DFT results

Formula & Symmetry & experiment & Theory & Result \\
\hline
Ti2PtCu & P21/m & - & r2SCAN & energy above the hull (EAH) 37 meV per atom; cohesive energy (E_coh) 5.31 eV/atom; electronic density of states at the Fermi level N(EF) 0.54 per eV per atom; bare Sommerfeld coefficient 5.04 mJ/(mol K²); D_calc 9.93 g cm⁻³; E_form (SOC) -0.577 eV/atom \\
B11 TiAg & - & - & PBEsol+DMFT & linear specific heat coefficient γ 1.880 mJ/(mol K²) \\
Mn2IrN & P-6m2 & - & PBEsol+DMFT & linear specific heat coefficient γ 17.316 mJ/(mol K²) \\
Mn₂CrSe₄ & #2 & - & r2SCAN & energy above the hull (EAH) 58 meV per atom; cohesive energy (E_coh) 3.67 eV/atom; electronic density of states at the Fermi level N(EF) 0.16 per eV per atom; bare Sommerfeld coefficient 2.59 mJ/(mol K²); D_calc 5.61 g cm⁻³ \\
Mg₃BiSb & #156 & - & r2SCAN+rVV10 & lattice vibrational entropy at 50 K 32.0 J/(mol K); lattice vibrational entropy at 100 K 78.5 J/(mol K); lattice vibrational entropy at 200 K 148.0 J/(mol K); lattice vibrational entropy at 298 K 194.5 J/(mol K); lattice vibrational entropy at 600 K 279.0 J/(mol K); lattice vibrational entropy at 1000 K 342.5 J/(mol K) \\
UPtAl & #189 & Sommerfeld coefficient = 69 mJ/(mol K²) (from the heat capacity, on a single crystal) & r2SCAN & energy above the hull (EAH) 0.0 meV per atom; cohesive energy (E_coh) 5.79 eV/atom; electronic density of states at the Fermi level N(EF) 0.57 per eV per atom; bare Sommerfeld coefficient 4.05 mJ/(mol K²); D_calc 12.8 g cm⁻³; E_form (SOC) -0.901 eV/atom \\
Hf₂Pd₄Au₃ & #12 & - & r2SCAN & energy above the hull (EAH) 9 meV per atom; cohesive energy (E_coh) 5.05 eV/atom; electronic density of states at the Fermi level N(EF) 0.40 per eV per atom; bare Sommerfeld coefficient 8.55 mJ/(mol K²); D_calc 15.25 g cm⁻³; E_form (SOC) -0.689 eV/atom \\
tetragonal hafnium dioxide (HfO2) & - & HfO2 (monoclinic, P21/c): linear thermal expansion coefficient = 6.5 10⁻⁶/K (273 to 673 K); HfO2 (phase not stated): heat capacity = 60.3 J/(mol K) (298 K) & PBEsol & αV/3 (300 K) 10.21 ppm/K; linear thermal expansivity normal to the c-axis at room temperature 8.667 ppm/K; αc at room temperature 13.31 ppm/K; Grüneisen parameter at room temperature 2.114; Cp at room temperature 57.90 J/(mol K) \\
SrCaMg & #62 & - & r2SCAN & energy above the hull (EAH) 52 meV per atom; cohesive energy (E_coh) 1.88 eV/atom; electronic density of states at the Fermi level N(EF) 1.15 per eV per atom; bare Sommerfeld coefficient 8.13 mJ/(mol K²); D_calc 2.14 g cm⁻³ \\
Nb₅W₄ & #139 & - & r2SCAN & energy above the hull (EAH) 14 meV per atom; cohesive energy (E_coh) 7.15 eV/atom; electronic density of states at the Fermi level N(EF) 0.70 per eV per atom; bare Sommerfeld coefficient 14.85 mJ/(mol K²); D_calc 13.06 g cm⁻³; E_form (SOC) -0.027 eV/atom \\
Ti₂NbMo & #12 & - & r2SCAN & energy above the hull (EAH) 47 meV per atom; cohesive energy (E_coh) 5.38 eV/atom; electronic density of states at the Fermi level N(EF) 1.26 per eV per atom; bare Sommerfeld coefficient 11.84 mJ/(mol K²); D_calc 6.98 g cm⁻³ \\
HfTi3As2 & I4mm & - & PBEsol+DMFT at 600 K with a fixed double counting & percentage of magnetic-ion-derived states at the poorer edge of the DMFT gap Eg, reported as 0 if Eg is zero or set by a wide band 0.00 %; electronic heat capacity coefficient by DMFT 10.02 mJ/(mol K²) \\
Zn-alloyed Pd₃In (Zn site fraction 1/6 on the In sublattice) & - & - & r2SCAN & volume change on formation from the elements -8.86 %; ΔfH -0.4812 eV/atom; signed distance to the convex hull of competing phases (negative if stable) 0.0067 eV/atom \\
HfNb₂Au & #123 & - & PBEsol+DMFT & linear specific heat coefficient γ 7.960 mJ/(mol K²) \\
Ni₂PtGe & #123 & - & r2SCAN & energy above the hull (EAH) 17 meV per atom; cohesive energy (E_coh) 4.99 eV/atom; electronic density of states at the Fermi level N(EF) 0.36 per eV per atom; bare Sommerfeld coefficient 3.40 mJ/(mol K²); D_calc 12.81 g cm⁻³; E_form (SOC) -0.264 eV/atom \\
BaCa₂SbP & #99 & - & r2SCAN+rVV10 & lattice vibrational entropy at 50 K 34.5 J/(mol K); lattice vibrational entropy at 100 K 82.5 J/(mol K); lattice vibrational entropy at 200 K 152.0 J/(mol K); lattice vibrational entropy at 298 K 198.0 J/(mol K); lattice vibrational entropy at 600 K 282.5 J/(mol K); lattice vibrational entropy at 1000 K 346.0 J/(mol K) \\